Computed values

HISS predicts that monoclinic CoFeBa4O6 [C2/m, monoclinic] has a mean atomic volume of 16.9 Å³/atom. r2SCAN predicts that rhombohedral Al4PtRuNi2 [R-3m, rhombohedral] has a 400–700 nm absorption cross section per volume of a sphere in water in the small-particle limit of 23 μm²/μm³ and a 700–1350 nm absorption cross section per volume of a sphere in water in the small-particle limit of 5.3 μm²/μm³. r²SCAN+rVV10 shifted to the HSE06 gap predicts that triclinic In6Nb2Cs13As10 [P-1, triclinic] has a theoretical excess of the optical onset over the energy gap of 0.30 eV, a direct absorption onset at α = 10 μm⁻¹ of 1.84 eV, an α at 589 nm (direct transitions only) of 11 per μm and an ideal solar cell efficiency for a 0.5 μm thick absorber with direct absorption only of 9.2 %. HSE06 predicts that a Zn_Li center (3-fold site) in rhombohedral TiLi2TeO6 [R3, rhombohedral] (1-in-8 replacement) has a theoretical widest DOS gap near the Fermi level E_F of 3.770 eV and a theoretical highest occupied to lowest unoccupied eigenvalue gap of 0.000 eV. Measurements on undoped TiLi2TeO6 (Pnn2) find a band gap of 3.67 eV. r2SCAN gives Ba2LaNbO6 [C2/m] (+1% uniaxial strain along [010]) a frequency of the lowest Γ-point optical mode (negative values denote imaginary frequencies) of 53.34 1/cm, a mean high-frequency relative permittivity of 4.483 and a directionally averaged long-wavelength refractive index of 2.117. r²SCAN+rVV10 gives orthorhombic Bi2Au2Ca3 [Cmmm, orthorhombic] an average Bader volume of Ca of 14.7 Å^3, an average Bader volume of Au of 27.5 Å^3 and an average Bader volume of Bi of 42.8 Å^3. r²SCAN+rVV10 predicts that monoclinic NpLi2K2Se4 [C2/m, monoclinic] has an electron band mass of 6.10 mₑ. r²SCAN+rVV10 predicts that orthorhombic ScBeRbSe3 [Cmcm, orthorhombic] has an E(VB) − E(VB−1) of 0.17 eV. r2SCAN predicts that cubic YPb2SbO6 [Fm-3m, cubic] has an E(VB) − E(VB−1) of 0.00 eV. HSE06 + SOC gives electrons in SnS2 [R-3m] a Seebeck coefficient (1e+18 cm⁻³ doping, 900 K) of -685 uV/K, a Seebeck coefficient (1e+19 cm⁻³ doping, 900 K) of -487 uV/K, a Seebeck coefficient (1e+20 cm⁻³ doping, 900 K) of -292 uV/K and a Seebeck coefficient (1e+21 cm⁻³ doping, 900 K) of -117 uV/K. r²SCAN+U gives triclinic FeB2O4 [P-1, triclinic] a C11 of 443 GPa, a C12 of 114 GPa, a C13 of 133 GPa, a C22 of 283 GPa, a C23 of 117 GPa and a C33 of 232 GPa. r2SCAN gives tetragonal Ir2MnZr [P4/mmm, tetragonal] a Mn NQCC (absolute value) of 7.74 MHz and a frequency of the uppermost Mn NQR line of 2.17 MHz. HSE06 predicts that a randomly substituted solid solution of Ag0.375Cu0.625GaSe2 [I-42d, tetragonal] has a theoretical bandgap of 1.30 eV. r2SCAN predicts that Sc3IrO [R-3c] has a mean atomic volume of 16.2 Å³/atom. r²SCAN + SOC gives negative charge carriers (e⁻) in orthorhombic KCa4B3O9 [Ama2, orthorhombic] a largest ratio of power factor to scattering time at room temperature with a thermopower of at least 100 μV/K in magnitude of 3.1 ×10¹⁰ W/(m K² s) and a largest ratio of power factor to scattering time at 600 K with a thermopower of at least 100 μV/K in magnitude of 11 ×10¹⁰ W/(m K² s). r²SCAN + SOC gives monoclinic CrRaN3 [P2_1/m, monoclinic] a MAE density of 0.12 MJ/m³, a magneto-crystalline anisotropy energy E_MCA of 0.058 meV per magnetic atom and a spin magnetisation of 0.15 T. r2SCAN gives tetragonal RaGdCuO5B [P4bm, tetragonal] a theoretical minimum direct energy gap of 1.35 eV and a theoretical E_gap with SO coupling of 0.52 eV. r2SCAN gives tetragonal Ir2MgY3 [P4/mmm, tetragonal] a Fermi-level DOS projected onto Y 4d orbitals (per eV per Y atom) of 0.38 and a Fermi-level DOS projected onto Ir 5d orbitals (per eV per Ir atom) of 0.55. r2SCAN predicts that trigonal BiZrHfSb [P-3m1, trigonal] has a lattice parameter along the a axis of 4.159 Å and a unit-cell edge length c of 13.58 Å. r²SCAN with HSE06 band edges predicts that a Vac_O center in orthorhombic Nb3LiO8 [Cmcm, orthorhombic] (4c (0, 0.92, 0.25)) (remark: further charges may be stable) has a (2+/+) charge transition level above the VBM of 3.69 eV and a (2+/+) charge transition level below the CBM of 0.45 eV. HSE06 predicts that orthorhombic Bi2CsF7 [Cmmm, orthorhombic] (+0.75% axial strain in the [001] direction) has a frequency of the lowest Γ-point optical mode (negative values denote imaginary frequencies) of -97.14 1/cm. r2SCAN gives cubic AlZnRuNi [F-43m, cubic] a real permittivity ε′ at 633 nm of -0.12 and an imaginary relative permittivity (2nk) at 633 nm of 18. r2SCAN predicts that Li4MgPt2In [P-4m2] has a width of the photon-energy range with hyperbolic dispersion of 0.00 eV and a mean imaginary dielectric constant ε₂ due to interband transitions at wavelengths of 800 to 2500 nm of 45. r²SCAN+rVV10, against HSE06's band edges predicts that an Au_Cd center in orthorhombic BeCdTe2 [Pna2_1, orthorhombic] has an acceptor level above the VBM of 0.62 eV and a deepest defect energy level (above the VBM or below the CBM, whichever is closer) of 0.62 eV.